Mg3Ti2B10 (P6/mmm)
functional: anisotropic Eliashberg theory in r²SCAN
anisotropic Migdal–Eliashberg critical temperature Tc calculated with r²SCAN: 41.8 K

YRu3B2 (P6/mmm)
functional: anisotropic Eliashberg theory in r²SCAN
anisotropic Migdal–Eliashberg critical temperature Tc calculated with r²SCAN: 5.3 K
experiment: superconducting temperature = 0.71 K (from the heat capacity, on a polycrystal)